First-principles data

According to GGA-PBEsol, B20 CoSi (-1.2% [110] uniaxial strain) (remark: without LO-TO splitting) has a highest zone-center phonon frequency of 445 cm-1. In experiments on unstrained CoSi (P213), the highest zone-centre phonon is 420 cm⁻¹ (single crystal, infrared reflectivity).

At the AM05 level, tetragonal BSi<sub>2</sub>P in #122 (external pressure of 8 GPa) (remark: without LO-TO splitting) shows a highest zone-center phonon frequency of 824 cm-1.

At the HSE06 hybrid DFT level, Cd2Sb2O7 in C2/m (remark: without LO-TO splitting) shows a highest zone-center phonon frequency of 868 cm-1.

At the r²SCAN+D3(BJ) level, rhombohedral TeS<sub>2</sub> in #166 ((0001) plane strained biaxially by -3%, remaining dimensions unchanged) (remark: without LO-TO splitting) shows a highest zone-center phonon frequency of 323 cm-1.

According to GGA-PBEsol, wurtzite InN in P63mc (+1.5% biaxial strain in the (0001) plane) (remark: without LO-TO splitting) has a highest zone-center phonon frequency of 546 cm-1. As measured, InN (F-43m) has a highest zone-centre phonon of 457 cm⁻¹ (film, Raman scattering).

According to PET-OMat-S (machine-learned potential), tetragonal BaRhIrAl<sub>2</sub> in #119 (remark: without LO-TO splitting) has a highest zone-center phonon frequency of 346 cm-1.

At the AM05 level, cubic GaPbBi<sub>2</sub> in #225 (remark: without LO-TO splitting) shows a highest zone-center phonon frequency of 76 cm-1.

According to r2SCAN meta-GGA, rhombohedral GaAlSb<sub>2</sub> in #160 (remark: without LO-TO splitting) has a highest zone-center phonon frequency of 320 cm-1.

At the vdW-DF level, monoclinic TeSe<sub>2</sub> in #5 (remark: without LO-TO splitting) shows a highest zone-center phonon frequency of 187 cm-1.

At the HSE06 hybrid DFT level, BaScSiF in P4/nmm (-0.75% biaxial strain in the (100) plane) (remark: without LO-TO splitting) shows a highest zone-center phonon frequency of 322 cm-1.

According to GGA-PBEsol, tetragonal Hf<sub>4</sub>GeSi in #97 (remark: without LO-TO splitting) has a highest zone-center phonon frequency of 329 cm-1.

At the SevenNet-l3i5 (machine-learned potential) level, monoclinic Pd<sub>6</sub>Au<sub>2</sub>Ag in #12 (remark: without LO-TO splitting) shows a highest zone-center phonon frequency of 166 cm-1.

According to PET-OMAD-S (machine-learned potential), SiGe in P3m1 (at 4.5 GPa) (remark: without LO-TO splitting) has a highest zone-center phonon frequency of 424 cm-1. Experiment gives Si0.5Ge0.5 (diamond-type random alloy, Fd-3m) a highest zone-centre phonon of 490 cm⁻¹ (film, 300 K, Raman scattering).

At the GGA-PBEsol level, monoclinic PbZnSeTe in #9 (fixed CdZnSeTe cell) (remark: without LO-TO splitting) shows a highest zone-center phonon frequency of 226 cm-1.

According to r2SCAN meta-GGA, trigonal Pd<sub>2</sub>In<sub>3</sub> in #164 (remark: without LO-TO splitting) has a highest zone-center phonon frequency of 180 cm-1.

At the r²SCAN+U level, trigonal FePtSbO<sub>6</sub> in #163 (remark: without LO-TO splitting) shows a highest zone-center phonon frequency of 695 cm-1.